Calculated properties

According to r²SCAN+rVV10, Bi3InS6 (space group R3m) (at 300 K) has a lattice component of thermal conductivity (κ_l) of 1.4 W/(m K), a k_L (no isotope scattering) of 1.4 W/(m K), a polycrystalline lattice thermal conductivity (100 nm grain size) of 1.2 W/(m K), a phonon thermal diffusivity of 0.93 mm²/s, an isochoric heat capacity per unit volume of 1.55 MJ/(m³ K) and a C_v-weighted anharmonic phonon linewidth as % of frequency of 5.8.
At the r²SCAN+rVV10 level, ZnInAlTeSe3 (space group P1) (at 600 K) shows an a-axis lattice thermal conductivity of 2.7 W/(m K), a κ_lat (b axis) of 2.6 W/(m K) and a κ_L,c of 2.8 W/(m K).
According to r²SCAN+rVV10, rhombohedral boron monosulfide (at 300 K) has a lattice component of thermal conductivity (κ_l) of 160 W/(m K), a k_L (no isotope scattering) of 170 W/(m K), a polycrystalline lattice thermal conductivity (100 nm grain size) of 50 W/(m K), a phonon thermal diffusivity of 82 mm²/s, an isochoric heat capacity per unit volume of 1.91 MJ/(m³ K) and a C_v-weighted anharmonic phonon linewidth as % of frequency of 0.24.
At the r²SCAN+rVV10 level, bismuthinite (bismuth(III) sulfide) (space group Pnma) (at 300 K) shows a lattice component of thermal conductivity (κ_l) of 1.4 W/(m K), a k_L (no isotope scattering) of 1.4 W/(m K), a polycrystalline lattice thermal conductivity (100 nm grain size) of 1.1 W/(m K), a phonon thermal diffusivity of 0.88 mm²/s, an isochoric heat capacity per unit volume of 1.56 MJ/(m³ K) and a C_v-weighted anharmonic phonon linewidth as % of frequency of 4.2. In experiments on it, the thermal conductivity is 0.8 W/(m K) (undoped bulk).
At the DFT (r2SCAN) level, LaSiO3F (space group P-62c) (at 300 K) shows an a-axis lattice thermal conductivity of 2.1 W/(m K), a κ_lat (b axis) of 2.1 W/(m K) and a κ_L,c of 1.9 W/(m K).
At the r²SCAN+rVV10 level, Ba2FeS3 (space group Pnma) (at 600 K) shows an a-axis lattice thermal conductivity of 1.2 W/(m K), a κ_lat (b axis) of 1.6 W/(m K) and a κ_L,c of 1.2 W/(m K).
At the DFT (r2SCAN) level, Ba3Ru2O9 (space group R-3c) (at 300 K) shows a lattice component of thermal conductivity (κ_l) of 1.8 W/(m K), a k_L (no isotope scattering) of 1.8 W/(m K), a polycrystalline lattice thermal conductivity (100 nm grain size) of 1.4 W/(m K), a phonon thermal diffusivity of 0.78 mm²/s, an isochoric heat capacity per unit volume of 2.36 MJ/(m³ K) and a C_v-weighted anharmonic phonon linewidth as % of frequency of 3.2.
At the DFT (r2SCAN) level, Ca2RhNbO6 (space group P21/c) (at 600 K) shows an a-axis lattice thermal conductivity of 4.0 W/(m K), a κ_lat (b axis) of 3.7 W/(m K) and a κ_L,c of 3.9 W/(m K).
According to r²SCAN+rVV10, chalcopyrite-type zinc tin antimonide (at 300 K) has an a-axis lattice thermal conductivity of 12 W/(m K), a κ_lat (b axis) of 12 W/(m K) and a κ_L,c of 11 W/(m K). In experiments on ZnSnSb2 (I-42d), the thermal conductivity is 4.1 W/(m K) (polycrystal, 85% dense, 295 K, less the electrons' part, laser flash).
According to r²SCAN+U, rhodochrosite (manganese carbonate) (at 600 K) has an a-axis lattice thermal conductivity of 3.4 W/(m K), a κ_lat (b axis) of 3.4 W/(m K) and a κ_L,c of 3.2 W/(m K).
According to r²SCAN+rVV10, CaY2Te2Se2 (space group P2/m) (at 300 K) has a lattice component of thermal conductivity (κ_l) of 4.3 W/(m K), a k_L (no isotope scattering) of 4.4 W/(m K), a polycrystalline lattice thermal conductivity (100 nm grain size) of 3.0 W/(m K), a phonon thermal diffusivity of 3.3 mm²/s, an isochoric heat capacity per unit volume of 1.28 MJ/(m³ K) and a C_v-weighted anharmonic phonon linewidth as % of frequency of 1.1.
According to DFT (r2SCAN), Ca3MnN3 (space group Cmcm) (at 600 K) has an a-axis lattice thermal conductivity of 3.2 W/(m K), a κ_lat (b axis) of 3.7 W/(m K) and a κ_L,c of 4.4 W/(m K).
According to DFT (r2SCAN), ZnTeO3 (zinc tellurite) (space group Pbca) (at 300 K) has an a-axis lattice thermal conductivity of 2.0 W/(m K), a κ_lat (b axis) of 1.8 W/(m K) and a κ_L,c of 1.3 W/(m K).
At the DFT (r2SCAN) level, BaZnP2O7 (barium zinc pyrophosphate) (space group P-1) (at 300 K) shows a lattice component of thermal conductivity (κ_l) of 1.6 W/(m K), a k_L (no isotope scattering) of 1.6 W/(m K), a polycrystalline lattice thermal conductivity (100 nm grain size) of 1.3 W/(m K), a phonon thermal diffusivity of 0.75 mm²/s, an isochoric heat capacity per unit volume of 2.13 MJ/(m³ K) and a C_v-weighted anharmonic phonon linewidth as % of frequency of 3.0.
At the r²SCAN+rVV10 level, Ba2Zn2P3 (space group C2/m) (at 300 K) shows a lattice component of thermal conductivity (κ_l) of 1.3 W/(m K), a k_L (no isotope scattering) of 1.3 W/(m K), a polycrystalline lattice thermal conductivity (100 nm grain size) of 1.0 W/(m K), a phonon thermal diffusivity of 0.82 mm²/s, an isochoric heat capacity per unit volume of 1.61 MJ/(m³ K) and a C_v-weighted anharmonic phonon linewidth as % of frequency of 4.2.
According to DFT (r2SCAN), Cr3Sn2Se8 (space group C2/m) (at 600 K) (remark: metallic, and in good metals electrons carry most of the heat; the lattice part leaves out scattering by electrons, so may be too high) has a lattice component of thermal conductivity (κ_l) of 1.1 W/(m K), a k_L (no isotope scattering) of 1.1 W/(m K), a polycrystalline lattice thermal conductivity (100 nm grain size) of 0.87 W/(m K), a phonon thermal diffusivity of 0.63 mm²/s, an isochoric heat capacity per unit volume of 1.73 MJ/(m³ K) and a C_v-weighted anharmonic phonon linewidth as % of frequency of 4.6.
At the DFT (r2SCAN) level, CaAl2S4 (calcium thioaluminate) (space group Pnma) (at 300 K) shows an a-axis lattice thermal conductivity of 3.1 W/(m K), a κ_lat (b axis) of 3.8 W/(m K) and a κ_L,c of 4.4 W/(m K).
At the r²SCAN+U level, Mn2In2O7 (space group Fd-3m) (at 300 K) shows a lattice component of thermal conductivity (κ_l) of 3.4 W/(m K), a k_L (no isotope scattering) of 3.4 W/(m K), a polycrystalline lattice thermal conductivity (100 nm grain size) of 2.7 W/(m K), a phonon thermal diffusivity of 1.2 mm²/s, an isochoric heat capacity per unit volume of 2.95 MJ/(m³ K) and a C_v-weighted anharmonic phonon linewidth as % of frequency of 4.3.
At the r²SCAN+rVV10 level, Sr3MnAs3 (space group Pnma) (at 300 K) (remark: metallic, and in good metals electrons carry most of the heat; the lattice part leaves out scattering by electrons, so may be too high) shows an a-axis lattice thermal conductivity of 0.89 W/(m K), a κ_lat (b axis) of 2.3 W/(m K) and a κ_L,c of 1.2 W/(m K).
According to r²SCAN+rVV10, BaP3 (space group P21/c) (at 300 K) has a lattice component of thermal conductivity (κ_l) of 1.8 W/(m K), a k_L (no isotope scattering) of 1.8 W/(m K), a polycrystalline lattice thermal conductivity (100 nm grain size) of 1.3 W/(m K), a phonon thermal diffusivity of 1.2 mm²/s, an isochoric heat capacity per unit volume of 1.47 MJ/(m³ K) and a C_v-weighted anharmonic phonon linewidth as % of frequency of 1.9.
According to DFT (r2SCAN), Cs4KLiGa2F12 (space group R-3m) (at 300 K) has an a-axis lattice thermal conductivity of 0.83 W/(m K), a κ_lat (b axis) of 0.83 W/(m K) and a κ_L,c of 0.75 W/(m K).
At the r²SCAN+rVV10 level, KPt2Se3 (space group R-3m) (at 300 K) shows a lattice component of thermal conductivity (κ_l) of 3.6 W/(m K), a k_L (no isotope scattering) of 3.7 W/(m K), a polycrystalline lattice thermal conductivity (100 nm grain size) of 2.1 W/(m K), a phonon thermal diffusivity of 2.3 mm²/s, an isochoric heat capacity per unit volume of 1.59 MJ/(m³ K) and a C_v-weighted anharmonic phonon linewidth as % of frequency of 1.1.
According to r²SCAN+rVV10, Hg2GeO4 (space group Fddd) (at 600 K) has a lattice component of thermal conductivity (κ_l) of 1.6 W/(m K), a k_L (no isotope scattering) of 1.6 W/(m K), a polycrystalline lattice thermal conductivity (100 nm grain size) of 1.4 W/(m K), a phonon thermal diffusivity of 0.58 mm²/s, an isochoric heat capacity per unit volume of 2.70 MJ/(m³ K) and a C_v-weighted anharmonic phonon linewidth as % of frequency of 7.8.
At the DFT (r2SCAN) level, ErBi2O4I (space group P4/mmm) (at 300 K) shows a lattice component of thermal conductivity (κ_l) of 5.3 W/(m K), a k_L (no isotope scattering) of 5.3 W/(m K), a polycrystalline lattice thermal conductivity (100 nm grain size) of 4.0 W/(m K), a phonon thermal diffusivity of 2.7 mm²/s, an isochoric heat capacity per unit volume of 1.95 MJ/(m³ K) and a C_v-weighted anharmonic phonon linewidth as % of frequency of 3.2.
At the r²SCAN+rVV10 level, KErTe2 (space group R-3m) (at 300 K) shows a lattice component of thermal conductivity (κ_l) of 3.1 W/(m K), a k_L (no isotope scattering) of 3.2 W/(m K), a polycrystalline lattice thermal conductivity (100 nm grain size) of 2.5 W/(m K), a phonon thermal diffusivity of 2.7 mm²/s, an isochoric heat capacity per unit volume of 1.18 MJ/(m³ K) and a C_v-weighted anharmonic phonon linewidth as % of frequency of 1.4.
According to r²SCAN+rVV10, BaSnTe2 (space group P21/c) (at 300 K) has an a-axis lattice thermal conductivity of 1.0 W/(m K), a κ_lat (b axis) of 0.58 W/(m K) and a κ_L,c of 1.3 W/(m K).
According to r²SCAN+rVV10, BiScSe3 (space group P21/m) (at 300 K) has a lattice component of thermal conductivity (κ_l) of 2.0 W/(m K), a k_L (no isotope scattering) of 2.0 W/(m K), a polycrystalline lattice thermal conductivity (100 nm grain size) of 1.3 W/(m K), a phonon thermal diffusivity of 1.4 mm²/s, an isochoric heat capacity per unit volume of 1.45 MJ/(m³ K) and a C_v-weighted anharmonic phonon linewidth as % of frequency of 2.6.
According to DFT (r2SCAN), Ba2YbIrO6 (space group Fm-3m) (at 300 K) has a lattice component of thermal conductivity (κ_l) of 7.1 W/(m K), a k_L (no isotope scattering) of 7.2 W/(m K), a polycrystalline lattice thermal conductivity (100 nm grain size) of 5.3 W/(m K), a phonon thermal diffusivity of 2.9 mm²/s, an isochoric heat capacity per unit volume of 2.41 MJ/(m³ K) and a C_v-weighted anharmonic phonon linewidth as % of frequency of 1.4.
At the DFT (r2SCAN) level, Al2S3 (aluminium sulfide) (space group Cc) (at 300 K) shows a lattice component of thermal conductivity (κ_l) of 12 W/(m K), a k_L (no isotope scattering) of 12 W/(m K), a polycrystalline lattice thermal conductivity (100 nm grain size) of 6.6 W/(m K), a phonon thermal diffusivity of 7.7 mm²/s, an isochoric heat capacity per unit volume of 1.59 MJ/(m³ K) and a C_v-weighted anharmonic phonon linewidth as % of frequency of 0.70.
At the DFT (r2SCAN) level, gallogermanate bromide sodalite (Na4Ga3Ge3O12Br) (at 600 K) shows a lattice component of thermal conductivity (κ_l) of 1.7 W/(m K), a k_L (no isotope scattering) of 1.7 W/(m K), a polycrystalline lattice thermal conductivity (100 nm grain size) of 1.4 W/(m K), a phonon thermal diffusivity of 0.76 mm²/s, an isochoric heat capacity per unit volume of 2.27 MJ/(m³ K) and a C_v-weighted anharmonic phonon linewidth as % of frequency of 5.7.
At the r²SCAN+rVV10 level, Mg2ZnBi2 (space group Ibam) (at 300 K) (remark: metallic, and in good metals electrons carry most of the heat; the lattice part leaves out scattering by electrons, so may be too high) shows an a-axis lattice thermal conductivity of 1.2 W/(m K), a κ_lat (b axis) of 0.78 W/(m K) and a κ_L,c of 1.3 W/(m K).
According to r²SCAN+rVV10, NiGa2S4 (nickel gallium sulfide) (space group P-3m1) (at 300 K) has an a-axis lattice thermal conductivity of 26 W/(m K), a κ_lat (b axis) of 26 W/(m K) and a κ_L,c of 2.8 W/(m K).